Calculated properties

r2SCAN meta-GGA run on monoclinic Hf4Ir3Pd (space group Pm) finished: elastic tensor component C11 = 247 GPa, elastic tensor component C12 = 179 GPa, elastic tensor component C13 = 164 GPa, elastic tensor component C22 = 300 GPa, elastic tensor component C23 = 153 GPa, elastic tensor component C33 = 171 GPa
DFT-LDA run on hexagonal Cs2NaP (space group P63/mmc) (remark: doubtful: it relaxed to a cell whose proportions differ from the given one's by over 8%) finished: cell volume per atom = 34 Å3/atom
r2SCAN+rVV10 run on R-3m KPrO2(0001) on P63/mmc MoTe2(0001) finished: ideal work of separation = 0.28 J m⁻², d_min (film–substrate) = 3.71 Å, interface dipole (ID) = -2.47 eV
r2SCAN with HSE06 band edges run on monoclinic TmMoO4F (space group C2/m), V_F defect, optimal growth conditions for forming the defect (remark: further charges may be stable) finished: E_form (E_F at midgap) = -0.86 eV
r2SCAN meta-GGA run on orthorhombic TaCoSi (space group Pnma), (101) face, non-spin-polarized finished: work function = 4.2 eV
r2SCAN meta-GGA run on cubic ZrTiMoPt (space group F-43m) finished: λ at the reflectance dip = 580 nm, reflectance at the local minimum of the reflection spectrum = 54 %
r2SCAN+rVV10 run on Ia-3d Y3Al5O12(110) on F-43m LuNiSb(110) finished: ideal work of separation = 2.00 J m⁻², d_min (film–substrate) = 2.04 Å, interface dipole (ID) = -0.265 eV
DFT (PBEsol) run on rhombohedral BaMg2Bi2O8 (space group R-3) finished: theoretical direct gap E_g,dir = 0.774 eV
r2SCAN meta-GGA run on TmOsB2 (space group Pnma) finished: Im ε_inter at ħω = 0.5 eV = 57, Im ε_inter at ħω = 0.75 eV = 28, Im ε_inter at ħω = 1 eV = 17, Im ε_inter at ħω = 1.25 eV = 15, Im ε_inter at ħω = 1.5 eV = 20, Im ε_inter at ħω = 2 eV = 20
r2SCAN meta-GGA run on cubic NaSrCoH6 (space group F-43m) finished: hull distance = 0.0 meV/atom, cohesive energy = 2.88 eV atom⁻¹, theoretical density = 3.09 g/cm3
r2SCAN+rVV10 shifted to the HSE06 gap run on orthorhombic Li2(N2H4)(BH4)2 (space group P212121) finished: lowest photon energy with direct absorption coefficient α_dir ≥ 1 μm⁻¹ = 7.84 eV, theoretical absorption threshold measured from the band-gap energy = 0.10 eV, lowest photon energy with direct absorption coefficient α_dir ≥ 10 μm⁻¹ = 8.12 eV, direct optical absorption coefficient α at λ = 589 nm = 0.00 per μm, theoretical maximum power conversion efficiency of a 0.5 μm thick solar cell from direct absorption = 0.0 %
GW (G0W0 from r2SCAN) run on orthorhombic CaCu2O4 (space group Pmna) finished: theoretical VBM–CBM gap = 2.4 eV
HSE06 hybrid DFT run on Cu2SiS3 (space group Cmc21) finished: theoretical VBM–CBM gap = 2.5 eV; vs experiment: Cu2SiS3 (Cc): band gap 2.56 eV (powder)
r2SCAN meta-GGA run on Ga3AlP2As2 (space group Pmm2), at 1 GPa finished: wavenumber of the lowest-lying optical phonon at the Brillouin zone centre (negative if imaginary) = 74.06 cm^-1, ⟨ε_∞⟩ = 9.531, mean long-wavelength refractive index = 3.087
WC run on SnMn4Se2Te3 (space group I-4m2) finished: near-Fermi-level density of states (DOS, window half-width ≈ 0.2 eV) = 0.260 states/eV per atom, spin polarization ratio near the Fermi energy = -47.60 %, maximum spin magnetic moment on a single atom = 4.757 μ_B
OFR2 run on trigonal Cd3HgS2Te2 (space group P3m1) finished: ΔE_f = -0.5 eV atom⁻¹
DFT (PBEsol) run on rhombohedral LaCa (space group R-3m) finished: near-Fermi-level density of states (DOS, window half-width ≈ 0.2 eV) = 1.737 states/eV per atom, average Fermi velocity = 2.666 10⁵ m/s, direction-averaged ω_p = 3.657 eV, Drude plasma frequency for light polarized in the basal plane = 3.813 eV, unscreened plasma frequency along c = 3.322 eV, mean ρ_0 × λ over crystal directions = 12.12 10⁻¹⁶ Ω m²
r2SCAN meta-GGA run on cubic LaMgAuGa (space group F-43m) finished: N(E_F) = 0.38 per eV per atom
PBEsol+DMFT run on monoclinic WMoS4 (space group Cm) finished: maximum long-time d-shell magnetic moment in the paramagnetic phase = 0.035 μ_B, largest instantaneous d-electron local moment = 1.720 μ_B
r2SCAN meta-GGA run on VCr2Ga (space group Ama2) finished: ρλ along the worst axis = 27.5 ×10⁻¹⁶ Ω m², degree of transport spin polarisation = 26 %
r2SCAN meta-GGA run on tetragonal BaZn2SnGe (space group I4mm) finished: lightness (L*) = 78, CIE 1976 a* coordinate = 1, CIELAB b* = -5, CIE 1976 a,b chroma = 5
r2SCAN meta-GGA run on tetragonal LaCuGeN (space group P4/nmm) finished: cell volume per atom = 17 Å3/atom
r2SCAN + spin-orbit coupling run on monoclinic GeNb2O6 (space group C2/c), electrons finished: (S²σ/τ)_max at T = 300 K = 14 ×10¹⁰ W/(m K² s), (S²σ/τ)_max at T = 600 K = 21 ×10¹⁰ W/(m K² s)
DFT (PBEsol) run on Mg2PtSn (space group P63/mmc) finished: C33 = 170.7 GPa, C44 = 37.32 GPa, Poisson's ratio from the Hill-averaged bulk and shear moduli = 0.322, longitudinal wave speed c_L in a polycrystal = 4.256 km/s, shear sound speed (polycrystalline) = 2.179 km/s, θ_D from elastic constants = 270.8 K